DFT results

Crystal; Symmetry; System; Theory; Remark; Result; measured
NaPSeS2; P2_1, monoclinic; -; HSE06; -; theoretical band-gap energy 3.41 eV; -
wurtzite ZnO; P6_3mc, hexagonal; +1% isotropic strain within the (0001) plane; GW (G0W0 from PBE); -; theoretical band-gap energy 1.86 eV; unstrained ZnO (P63mc): band gap 3.37 eV (300 K)
LuBiI3Br3; R3; -; HSE06; -; theoretical smallest direct band-gap energy Eg,dir 4.01 eV; -
CsAgMnO3; P21/m; -; r2SCAN+U; -; "largest atom-resolved magnetic moment 2.61 μ_B; saturation magnetisation μ_0M_s 0.00 T; energy change from FM to the most stable non-FM ordering -64 meV per magnetic atom"; -
LaNiAl2; Cmmm, orthorhombic; -; r2SCAN; -; ΔHf -0.54 eV/atom; -
ZrRu6P4; P-6m2, hexagonal; -; PBEsol; -; net magnetic moment μ 0.00 μ_B/atom; -
β-GaSe; P6_3/mmc, hexagonal; start: r²SCAN; G0W0 from r2SCAN; -; "minimum direct G0W0 band gap (r2SCAN starting point) 2.16 eV; r2SCAN-based G0W0 direct–fundamental gap difference 0.00 eV"; smallest direct gap 1.97 eV (powder, diffuse reflectance)
NaAlSe2; I4/mcm, tetragonal; -; r2SCAN+rVV10; -; cell volume per atom 22.6 Å^3/atom; NaAlSe2 (C2/c): volume 24.88 Å³/atom (diffraction)
NaCaP; F-43m; -; r2SCAN+rVV10; -; "density ρ 2.04 g/cm³; decomposition energy (negative if stable) -42 meV atom⁻¹; E_coh per atom 3.29 eV/atom"; -
LaAc3Ni2Pd2; Pmm2; -; PBEsol; -; net magnetic moment μ 0.00 μ_B/atom; -
LuScNi2P2; P-3m1, trigonal; -; r2SCAN; -; "density ρ 7.23 g/cm³; E_coh per atom 5.34 eV/atom; total DOS at the Fermi energy 0.45 per eV per atom"; -
RuB; P-6m2; -; r2SCAN; -; "solar-weighted absorptance of a planar surface 48 %; plasmonic quality factor −ε1/ε2 at 633 nm 0.00; reflectance R at λ = 633 nm 48 %; luminous transmittance in daylight (10 nm film) 31 %; absolute reflectance anisotropy between polarizations at 633 nm 2 points; imaginary part of the interband dielectric function averaged over 800–2500 nm 7.3"; -
ZnTe; F-43m, cubic; -; PBEsol; -; cell volume per atom 27.9 Å^3/atom; volume 28.22 Å³/atom (diffraction)
Cs2MgCrCl6; C2/m, monoclinic; -; r2SCAN+rVV10; -; cell volume per atom 27.4 Å^3/atom; -
CaFe2O4-type NaCr2O4; -; -; HSE06; -; Eg (HSE06) 0.12 eV; -
YbPd2Ge2; I4/mmm; -; PBEsol; -; intrinsic resistivity at 300 K 30.1 μΩ-cm; -
CaMnF4; Cmc2_1, orthorhombic; -; PBE; -; "largest atom-resolved magnetic moment 4.04 μ_B; saturation magnetisation μ_0M_s 0.00 T; energy change from FM to the most stable non-FM ordering -45 meV per magnetic atom"; -
HfSiC2; P3m1; -; SevenNet-0 (machine-learned potential); -; bulk modulus B0 196 GPa; -
antifluorite Li2Se; Fm-3m; +2% biaxial strain in the (111) plane, other dimensions held; PBEsol; -; "E_strained − E_unstrained 3.292 meV atom⁻¹; avg. in-plane stress (+ = tension) 1.626 GPa"; -
NbSiAs; P4/nmm, tetragonal; -; r2SCAN; -; ρph(300 K) along the best-conducting direction (r2SCAN) 37.26 μΩ-cm; -
TaIrNiAl; P4mm; -; SevenNet-0 (machine-learned potential); "doubtful: it relaxed to a cell whose proportions differ from the given one's by over 8%; without LO-TO splitting"; top zone-centre optical mode 330 cm-1; -
Rb2PuF6; R-3m, rhombohedral; -; r2SCAN+rVV10; -; "density ρ 3.13 g/cm³; decomposition energy (negative if stable) 129 meV atom⁻¹; E_coh per atom 4.66 eV/atom"; -
Ba2PtH4; P-6m2; -; r2SCAN+rVV10; -; "density ρ 5.76 g/cm³; decomposition energy (negative if stable) 240 meV atom⁻¹; E_coh per atom 3.30 eV/atom"; -
PuNi; Cmcm; -; r2SCAN; -; "density ρ 12.82 g/cm³; decomposition energy (negative if stable) 29 meV atom⁻¹; E_coh per atom 4.15 eV/atom"; density 12.9 g/cm³ (TlI type, X-ray)
zinc-blende ZnS; F-43m, cubic; -; PET-OMAD-S (machine-learned potential); -; bulk modulus B0 76 GPa; bulk modulus 76.9 GPa (zincblende, experimental value quoted from literature)
TiPN3; C2/m; temperature: 300, grain: 20; Boltzmann equation in PET-MAD, on a structure that the potential relaxed and DFT didn't; -; "mean lattice thermal conductivity κL at room temperature (BTE, machine learning potential) 20.64 W/m-K; average lattice thermal conductivity without isotope scattering at room temperature from the Boltzmann transport equation with a machine-learned interatomic potential 20.78 W/m-K; average fractional linewidth Γ/ω at room temperature from the phonon BTE with an ML potential 1.6 %; relative coherence contribution to the lattice thermal conductivity at room temperature (BTE, machine-learned potential) 2 %; four-phonon scattering fraction for heat-carrying phonons at room temperature (BTE, MLIP) 5 %; Λ50 at room temperature (phonon BTE, MLIP) 61.2 nm"; -
NaLiTa2S4; P-3m1, trigonal; -; r2SCAN; -; bulk modulus B0 90 GPa; -
Ba2ScPaO6; I4/m, tetragonal; -; r2SCAN, of the electrons alone, at long wavelengths; -; "refr. index 2.078; linear birefringence 0.018"; -
Li7Mg4Cu7Sb2; P-3m1, trigonal; -; r2SCAN; -; "minimum plasma energy over polarizations 0.75 eV; second-highest principal plasma energy divided by the highest 1"; -
PbBe(OH)4; C2, monoclinic; -; r2SCAN+rVV10; -; net magnetic moment μ 0.00 μ_B/atom; -
Pd5HgSe; P4/mmm, tetragonal; -; PBEsol; -; theoretical band-gap energy 0.00 eV; -
L12 PdCu3; -; +1.6% biaxial strain parallel to (001), zero out-of-plane strain; optB86b-vdW; doubtful; Fermi-surface average of vF 6.863 10⁵ m/s; -